Simulation summary

Crystal, Space group, Case, Functional, Remark, Result, expt.
Y3TaRu4, P4/mmm, -, r2SCAN meta-GGA, -, total DOS at the Fermi energy calculated with SOC 0.36 per eV per atom; E_coh with spin-orbit coupling 5.90 eV atom⁻¹, -
Y2MnCrO6, P21/c, "(010) surface, ending in 2 O over Y, pattern: 2 of 2 that end so, from the bulk band edges", r²SCAN+U, -, CBM depth below vacuum 4.1 eV, -
Cmcm TiSi2(021) on R-3c LaAlO3(11-20), -, -, r²SCAN+rVV10, -, shortest nearest-neighbour distance across the interface 1.71 Å; interface dipole Δ 1.56 eV, -
ScMn3Pt12, P4/mmm, -, r2SCAN meta-GGA, -, worst-axis resistivity scaling figure of merit ρ0 × λ 11.9 ×10⁻¹⁶ Ω m²; transport spin polarization 12 %, -
Ta4NbMo7, I4/mmm, -, GGA-PBEsol, -, E_form -0.2 eV atom⁻¹, -
film of NaErS2(10-14) (R-3m) on SiS2(010) (Ibam), -, -, r²SCAN+rVV10 with HSE06 band edges, 4f levels left out, valence band discontinuity ΔEv (positive if higher in the film) 1.58 eV; conduction band discontinuity ΔEc (positive if higher in the film) 0.84 eV, -
KNaYScTe4, P2/m, -, PBEsol+D3(BJ)-ATM, doubtful, average electron effective mass 0.48 m0, -
non-crystalline Ge0.44Te0.21Se0.35, -, -, r²SCAN+rVV10, a learned potential made the glass; this method failed its lab check; its conductivities tend to be low, harmonic (Allen-Feldman) thermal conductivity at 600 K 0.171 W m⁻¹ K⁻¹, -
NdSmBr5, P21/m, -, r²SCAN+rVV10, 4f levels left out, E_above_hull 0.0 meV per atom; crystallographic density Dx 5.46 g/cm³; net magnetic moment excluding 4f moments 0.00 μB per formula unit, -
YNi5Zn7, Imm2, -, r2SCAN meta-GGA, -, imaginary part of the interband dielectric function at 3 eV 12; imaginary part of the interband dielectric function at 5 eV 5.7, -
TaNi2P2, P-3m1, -, GGA-PBEsol, without LO-TO splitting, highest phonon wavenumber at q = 0 (without LO–TO splitting) 421 cm^-1, -
Fr2Rb2OAt2, I4/mmm, -, r²SCAN+rVV10, -, E_above_hull 12 meV per atom; crystallographic density Dx 5.58 g/cm³; formation energy with SOC -1.337 eV atom⁻¹, -
Zn3V4(PO4)6, P-1, -, r²SCAN+U, -, T_MFA 87 K; Curie–Weiss temperature -41 K; spin wave (SW) bandwidth WSW 12 meV; maximum magnon velocity 1.7 km/s; minimum magnon velocity v_min 0.88 km/s, -
Mn5Co6Ge, Immm, -, r2SCAN meta-GGA, -, number of electrons in occupied 4p states per Ge atom 3.3; band center ε_4p − EF of occupied Ge states -4.42 eV, -
CsSc(HPO4)2, P21/c, -, r²SCAN shifted to the HSE06 gap, -, principal index of refraction at λ = 589 nm with vibration direction 36° from c 1.63; b-axis refractive index at 589 nm 1.63; n(589 nm) at 40° from the a axis 1.64, -
BaAg2Sn, R-3m, -, r2SCAN meta-GGA, -, E_form -0.4 eV atom⁻¹, -
CdZn3O4, P-4m2, +0.5% uniaxial strain along [001], HSE06 hybrid DFT, -, lowest zone-centre optic mode frequency (negative when imaginary) 72.06 cm^-1, -
NbIBrCl2, Immm, -, r²SCAN+rVV10, -, E_above_hull 3 meV per atom; cohesive energy 3.70 eV atom⁻¹; crystallographic density Dx 4.30 g/cm³; formation energy with SOC -1.228 eV atom⁻¹, -
CoAl2S4, Fd-3m, -, r2SCAN meta-GGA, -, mean Co spin magnetic moment including the spin polarization it induces 2.94 μ_B, -
MgTiZn2, P4/mmm, -, r2SCAN meta-GGA, -, calculated electronic band gap 0.0 eV, -
copper titanate, P-1, -, r2SCAN meta-GGA, without LO-TO splitting, highest phonon wavenumber at q = 0 (without LO–TO splitting) 734 cm^-1, -
PbMg5Se6, C2/m, -, r2SCAN meta-GGA, -, hole eff. mass (directional harmonic avg.) 0.653 m0, -
Zr2Fe3Cu, P6_3/mmc, -, r2SCAN meta-GGA, -, L* (CIELAB colour) 81; color coordinate a* 1; CIE 1976 b* coordinate -1; CIELAB chroma 1, -
Ba2Sn, Pnma, "tin vacancy, in the growth that favours it most", r²SCAN with HSE06 band edges, further charges may be stable, defect formation energy with EF halfway between the VBM and CBM 0.13 eV, -
YMgAu2, P4/mmm, -, r2SCAN meta-GGA, -, L* (CIELAB colour) 88; color coordinate a* -2; CIE 1976 b* coordinate 22; CIELAB chroma 22, -
α-molybdenum monoboride, -, "(101) face, Mo termination above B and Mo", r2SCAN meta-GGA, -, Δz of surface Mo (positive away from the slab center) -0.17 Å, -
RbZnRuCl6, P312, -, r²SCAN+rVV10 shifted to the HSE06 gap, -, ordinary index no at 589 nm (E ⊥ c) 2.26; refractive index along the c axis at 589 nm 1.85, -
YScI6, C2, -, r²SCAN+rVV10, -, number of electrons in occupied 4d states per Y atom 1.8; number of electrons in occupied 3d states per Sc atom 1.6; number of electrons in occupied 5p states per I atom 5.3; mean energy of the filled iodine 5p states measured from the valence band edge -1.54 eV, -
mullite-type Bi2Al4O9, -, "substitutional chlorine impurity at the oxygen site, site 2d at 0 0.5 0.5", r²SCAN with HSE06 band edges, further charges may be stable, unpaired-electron count n_unp at a net charge of +1 0.00; unpaired-electron count n_unp at a net charge of 0 1, -
8H-BaMnO3, P63/mmc, -, r²SCAN+U, -, largest sphere-integrated spin magnetic moment 2.57 μ_B; E(best non-AM order) − E(best AM order) -9.5 meV per magnetic atom, "BaMnO3 (P63cm): ordered moment 1.31 μB (for Mn, at 1.7 K, by neutron diffraction, on a powder)"
AgAlSn, P-1, -, HSE06 hybrid DFT, -, calculated electronic band gap 0.0 eV, -
Na3MnH6, R-3, -2.4% biaxial strain in the (11-20) plane, AM05, -, net magnetic moment μ 0.2 μB/atom, -